We ran DFT-r2SCAN on Y2CoGa (No. 11) and found that its n(Ga 4p) per atom summed over filled states is 2.5 and its normalized first moment of the occupied Ga 4p projected density of states about E_F is -1.94 eV.
When holes in NaInCr2O8·2H2O (No. 12) is calculated with r2SCAN + spin-orbit coupling, the 300 K Seebeck coefficient when doped to 1e+18 carriers per cubic centimeter is 686 uV/K, the 300 K Seebeck coefficient when doped to 1e+19 carriers per cubic centimeter is 489 uV/K, the 300 K Seebeck coefficient when doped to 1e+20 carriers per cubic centimeter is 296 uV/K and the 300 K Seebeck coefficient when doped to 1e+21 carriers per cubic centimeter is 134 uV/K.
We ran DFT-HSE06 on copper(II) diselenite (CuSe2O5) (No. 60) and found that its maximum absolute site-projected moment within Cu spheres is 0.79 Bohr magnetons. In the lab, CuSe2O5 (monoclinic, C2/c) shows an ordered moment of 0.52 μB (single crystal, for Cu, 6 K, single-crystal neutron diffraction).
We ran r2SCAN+rVV10 on ThNI (P4/nmm) and found that its monolayer electron affinity χ is 3.08 eV, its monolayer thickness t (top to bottom atomic plane) is 6.27 Å, its relaxation strain of the exfoliated layer is -0.2 %, its bulk interlayer spacing is 9.27 Å and its minimum interlayer atom–atom distance is 4.21 Å.
When MnCo2Sn (No. 123) is calculated with BLYP, the density of states within about 0.4 eV of the Fermi energy is 0.556 states/eV per atom, the degree of spin polarisation around E_F is 30.98 % and the highest spin moment of any atom is 3.218 Bohr magnetons. As measured, MnCo2Sn (L2_1, Fm-3m) has an ordered moment of 3.6 μB (for Mn).
We ran DFT-PBEsol on Cd3Zn5Se4Te4 (No. 160) and found that its K_0 is 51 GPa.
When BaSr5Au3 (No. 10) is calculated with DFT-r2SCAN, the n(Ba 5p) per atom summed over filled states is 6.0, the normalized first moment of the occupied Ba 5p projected density of states about E_F is -14.52 eV, the n(Au 5d) per atom summed over filled states is 9.9 and the normalized first moment of the occupied Au 5d projected density of states about E_F is -4.92 eV.
When CuGaSnSe4 (No. 82) (under biaxial strain of -2% in the (001) plane) is calculated with DFT-HSE06, the out-of-plane strain ε_⊥ for the (001) orientation is 1.873 %.
When Mn15O28 (No. 2) is calculated with r2SCAN+U, the calculated bandgap is 0.8 eV.
When Ima2 Ca2Ga2O5(010) deposited on C2/c Nb2O5(100) is calculated with r2SCAN+rVV10 with HSE06 band edges, the valence band step from Nb2O5 to Ca2Ga2O5 is 0.617 eV and the conduction band step from Nb2O5 to Ca2Ga2O5 is 0.515 eV.
We ran r2SCAN shifted to the HSE06 gap on CsLiHfS3 (No. 63) and found that its calculated E_onset − E_g is 0.17 eV, its energy at which direct absorption first reaches 10 per micrometre is 3.23 eV, its α at 589 nm (direct transitions only) is 0.00 per μm and its limiting efficiency of a 0.5-micrometre-thick solar cell based on the direct absorption spectrum is 8.6 %.
We ran DFT-PBEsol on CaMg5P4 (No. 164) and found that its volume per atom is 20 Å^3/atom.
We ran r2SCAN + spin-orbit coupling on HgSbAs (No. 160) (remark: The undoped crystal's own electrons and holes change the coefficient by 10 μV/K or more up to 10²¹ per cm³ at 300 K, up to 10²¹ at 600 K and up to 10²¹ at 900 K, and the second set's often at heavier doping and lower temperature too. Those values, of which some even have their sign reversed, hang on the overlap, and on giving electrons and holes the same relaxation time. r2SCAN can close a real gap. HSE06 gives these bands no gap) and found that its intrinsic thermopower at 300 K with a scattering rate proportional to the density of states is 5 uV/K, its intrinsic thermopower at 600 K with a scattering rate proportional to the density of states is 14 uV/K and its intrinsic thermopower at 900 K with a scattering rate proportional to the density of states is 20 uV/K.
When amorphous Si61Al39 oxynitride with 54% N is calculated with r2SCAN+rVV10 (remark: a learned potential made the glass), the density is 2.951 g/cm³, the elastic modulus (E) is 183.878 GPa, the avg. CN of cations is 4.122, the average bond length is 1.761 Å and the energy of formation ΔE_f is -1.956 eV per atom.
When amorphous As48Te42Si10 is calculated with r2SCAN+D3 (remark: a learned potential made the glass), the per-atom formation energy is 0.088 eV per atom.
When K2HfBr2Cl4 (No. 12) is calculated with r2SCAN+rVV10, the C46 is 1.2 GPa.
When C9H12O4 (No. 1) is calculated with r2SCAN+rVV10, the average electron effective mass is 4.90 m0.
We ran DFT-r2SCAN on Ti3Pd2Zn (No. 47) and found that its plasma frequency is 3.90 eV, its Fermi velocity v_F (rms) is 3.51 ×10⁵ m/s, its ρλ is 12.2 ×10⁻¹⁶ Ω m², its minimum plasma frequency is 3.74 eV, its maximum plasma energy ħω_p is 4.01 eV and its resistivity–mean free path product along the best axis is 11.6 ×10⁻¹⁶ Ω m².
We ran DFT-PBEsol on InAlP2 (R3m) (+2% biaxial strain in the (11-20) plane) and found that its lowest zone-center optical phonon frequency (negative if imaginary) is 47.94 cm^-1.
When C12H16Br2CuN4O2 (No. 2) is calculated with r2SCAN+rVV10, the principal EFG component V_zz at the Cu site is -8.89 ×10²¹ V/m², the electric field gradient asymmetry η at the copper nucleus is 0.03, the magnitude of C_Q(Cu) is 47.3 MHz, the highest Cu NQR frequency is 23.6 MHz, the principal EFG component V_zz at the O site is 16.3 ×10²¹ V/m² and the electric field gradient asymmetry η at the oxygen nucleus is 0.58.
We ran DFT-r2SCAN on Sc2MgCoC (No. 123) and found that its interband part of Im ε(ω) at a photon energy of 3 eV is 10 and its interband part of Im ε(ω) at a photon energy of 5 eV is 6.4.
When Ga substituting for In (site 2 of 2) in AuAg15In4 (P4/mmm) (1 in 8) is calculated with PET-MAD-S 1.6 (machine-learned potential), the energy of substitution is 0.3 eV.
When Ag2SnAsSe4 (No. 1) is calculated with optB88-vdW (remark: doubtful: it includes the strain energy of another functional's geometry), the enthalpy of formation is -0.2 eV per atom.
We ran DFT-r2SCAN on Ag(OH)F (No. 19) and found that its principal EFG component V_zz at the H site is 2.74 ×10²¹ V/m², its electric field gradient asymmetry η at the hydrogen nucleus is 0.06, its magnitude of C_Q(H) is 0.189 MHz, its highest H NQR frequency is 0.145 MHz, its principal EFG component V_zz at the F site is 8.33 ×10²¹ V/m² and its electric field gradient asymmetry η at the fluorine nucleus is 0.39.
We ran DFT-r2SCAN on Y4SeO2 (No. 166) and found that its a-axis length is 3.640 Å, its cell length c is 35.87 Å, its density is 5.646 g/cm³, its mean nearest-neighbor separation is 2.496 Å, its smallest first-neighbour distance of oxygen is 2.374 Å and its longest O bond length in the first coordination shell is 2.555 Å.
When Au6Zn (No. 166) is calculated with DFT-r2SCAN, the nearest-neighbour bond length d(Au–Zn) is 2.74 Å and the Au–Au nearest-neighbor distance is 2.76 Å.
We ran GLLB-SC on InGaPAs (No. 25) ((001)-plane biaxial strain: +1.6%, cell clamped out of plane) and found that its calculated direct band gap is 0.623 eV.
We ran DFT-r2SCAN on olivine-type Mn2SiSe4 (300 K) and found that its lattice thermal conductivity along the a axis within a single 100 nm grain is 1.0 W m-1 K-1, its b-axis κ_ph within one 100 nm crystallite is 1.3 W m-1 K-1 and its lattice contribution to the thermal conductivity along c within one grain of size 100 nm is 1.8 W m-1 K-1.
When C16H18 (P21/c) is calculated with r2SCAN+rVV10, the volume per atom is 8 Å^3/atom. Measurements on it find a volume of 9.42 Å³/atom (293 K, diffraction).
We ran DFT-r2SCAN on Zr2TiPd4Sb4 (No. 121) and found that its average electron effective mass is 0.41 m0.
When ZnBi2 (No. 164) is calculated with OFR2 (remark: doubtful: the cells may differ in a second way, such as a distortion that only some of them made, so their differences needn't come from the stated change), the density of states within about 0.2 eV of the Fermi energy is 0.482 states/eV per atom.
We ran r2SCAN+rVV10 on stannite Cu2CdSiTe4 and found that its vibrational free energy F_vib at T = 50 K is 25 meV atom⁻¹, its vibrational free energy F_vib at T = 100 K is 19 meV atom⁻¹, its vibrational free energy F_vib at T = 200 K is -7 meV atom⁻¹, its vibrational free energy F_vib at T = 298 K is -43 meV atom⁻¹, its vibrational free energy F_vib at T = 600 K is -199 meV atom⁻¹ and its vibrational free energy F_vib at T = 1000 K is -464 meV atom⁻¹.